Simulation summary

PdSiSeS2 [C2/m, No. 12] by r2SCAN+rVV10 => rms displacement at 298 K (Pd, a) 0.130 Å, rms displacement at 298 K (Pd, b) 0.084 Å, rms displacement at 298 K (Pd, c) 0.104 Å, rms displacement at 298 K (Si, a) 0.134 Å, rms displacement at 298 K (Si, b) 0.084 Å, rms displacement at 298 K (Si, c) 0.106 Å
UNi4In [F-43m, No. 216] by PBEsol+U => density of states within about 0.2 eV of the Fermi level 1.516 states/eV per atom, spin polarisation near the Fermi level 25.45 %, largest spin moment on one atom 0.248 μB
RbTlCaCl6 [P312, No. 149] by HSE06 => calculated least direct gap 3.76 eV, calculated band gap with spin-orbit coupling 3.74 eV, calculated least direct gap with spin-orbit coupling 3.75 eV
C7H3OClF2 [P-1, No. 2] by r2SCAN+rVV10 => quadrupole coupling size (Cl) 59.6 MHz, highest NQR line (Cl) 30.3 MHz
BaCoF4 [Cmc21] by revPBE+D3 => spin moment of Co 2.51 μB; vs experiment: ordered moment = 3.4 μB (for Co, 4.7 K)
KAgTa2Si4O14 [Cmm2, No. 35] by r2SCAN => density 4.61 g/cm³, energy above competing phases 16 meV/atom, cohesive energy 6.37 eV/atom
La2FeCo3Si4 [P-4m2, No. 115] by r2SCAN => mean Bader basin volume (La) 20.2 Å³, mean Bader basin volume (Fe) 13.6 Å³, mean Bader basin volume (Co) 14.1 Å³, mean Bader basin volume (Si) 16.9 Å³
benitoite-type BaSi4O9, O 1s core level, reference: IrO2, in space group 136 by r2SCAN => binding energy from the valence band top 529.66 eV, binding energy shift -0.34 eV, initial state part of the shift -3.30 eV, screening part of the shift 2.96 eV
TiAl3-type VPd3, applied [100]–[001] shear of +4.5% by r2SCAN => mean distance to the nearest neighbour 2.674 Å, shortest distance from Pd to its first shell of neighbours 2.670 Å, longest distance from Pd to its first shell of neighbours 2.807 Å
Ta2InC [R3m, No. 160] by PET-OMat-S (machine-learned potential) => energy of formation -0.41 eV/atom
CaAuGa6 [P4/mmm, No. 123], (001) biaxial strain, ε = +3% by r2SCAN => lattice constant a 4.542 Å, lattice constant c 7.754 Å, density 6.804 g/cm³, mean distance to the nearest neighbour 2.669 Å, shortest distance from Ca to its first shell of neighbours 3.380 Å, strain normal to the (001) plane -3.461 %
amorphous SnO2-doped In2O3 (18.2 mol% SnO2) by r2SCAN with HSE06's shift (remark: a learned potential made the glass) => refractive index at 633 nm 2.154
PtSi3As2 [P1, No. 1], H_i by DD-RSH-CAM => transition level above valence band (+1/0) 0.54 eV, transition level below conduction band (+1/0) 0.00 eV
C8H22CeCl3O3 [P-1, No. 2] by r2SCAN+rVV10 => electrons per atom (filled shells, C 2p) 3.0, band centre from the valence band top (filled shells, C 2p) -5.95 eV, electrons per atom (filled shells, O 2p) 4.7, band centre from the valence band top (filled shells, O 2p) -6.10 eV, electrons per atom (filled shells, Cl 3p) 5.5, band centre from the valence band top (filled shells, Cl 3p) -3.54 eV
KNaCdTe2 [Pnma] by r2SCAN+rVV10 => bulk modulus 22 GPa
LiMg2AlSe4 [I-42m, No. 121] by a hybrid's calculation of manganese's light (HSE06 ΔSCF on r2SCAN+U's structure, scaled to measurement) => energy of Mn²⁺'s emission 2.23 eV
Ruddlesden–Popper Li2SrNb2O7 [I4/mmm, No. 139] by r2SCAN shifted to the HSE06 gap => refractive index at long wavelengths 2.11, electronic permittivity 4.44, refractive index at 589 nm 2.17, birefringence at long wavelengths 0.023, birefringence at 589 nm 0.013, Abbe number 23
Ni2Se3 [P-31c, No. 163] by r2SCAN => magnetisation 0.040 T, spin polarisation at Fermi level 59 %
CaCd2Sb2 (0001) on a GaAs (111)B substrate by r2SCAN+rVV10 with HSE06 band edges => valence offset (film less substrate) 0.146 eV, conduction offset (film less substrate) -0.581 eV
NiCo3F8 [P1, No. 1] by r2SCAN+U => elastic constant (C11) 144 GPa, elastic constant (C12) 61.0 GPa, elastic constant (C13) 55.5 GPa, elastic constant (C22) 116 GPa, elastic constant (C23) 53.7 GPa, elastic constant (C33) 170 GPa
Bi6WO12 [R-3, No. 148], Bi_i by DD-RSH-CAM => transition level above valence band (+3/+1) 2.43 eV, transition level below conduction band (+3/+1) 1.41 eV, transition level above valence band (+1/-1) 2.68 eV, transition level below conduction band (+1/-1) 1.16 eV
CsTlY2S4 [P-6m2, No. 187] by r2SCAN+rVV10 => mean Bader basin volume (Cs) 34.4 Å³, mean Bader basin volume (Tl) 29.8 Å³, mean Bader basin volume (Y) 14.6 Å³, mean Bader basin volume (S) 30.9 Å³
CsPbRuBr6 [C2] by r2SCAN+rVV10 => energy above hull 74 meV/atom, cohesive energy 3.11 eV/atom, density 4.76 g/cm³, formation energy with spin-orbit coupling -0.917 eV/atom
Cs5Nb2S4Cl9 [Immm, No. 71], Se_Cl, 8l site at (0, 0.25, 0.13) by r2SCAN+rVV10 with HSE06 band edges (remark: further charges may be stable) => transition level above valence band (0/-1) 1.51 eV, transition level below conduction band (0/-1) 1.18 eV
Sc2PtSi [Amm2, No. 38] by r2SCAN => field gradient Vzz (Si) 2.00 ×10²¹ V/m², field gradient's asymmetry (Si) 0.35
MgScZr2N [P4/mmm] by r2SCAN+SOC => density of states within about 0.2 eV of the Fermi level 0.444 states/eV per atom
Ag2ICl2 [Immm, No. 71] by r2SCAN+rVV10 => states at the Fermi level 0.39 per eV per atom
Sr2LaSbO6 [P21/c, No. 14] by HSE06 => net moment 0.00 μB/atom
Na2PtTeO6 [P-31c, No. 163] by r2SCAN => r2SCAN gap without the coupling 2.67 eV
interface of PbZr0.25Ti0.75O3 with KNbO3, strained to GdScO3 (001) by a dielectric-dependent hybrid with spin–orbit coupling => hole barrier from the first layer into the second 0.889 eV, calculated first layer's gap 2.486 eV, calculated second layer's gap 2.932 eV
ordered Hf0.5Zr0.5MoSi [Cm, No. 8] by HSE03 => density of states within about 0.2 eV of the Fermi level 0.431 states/eV per atom
Sr2ZnSnS5 [Cmc21, No. 36] by r2SCAN => mean electron mass 0.31 m_e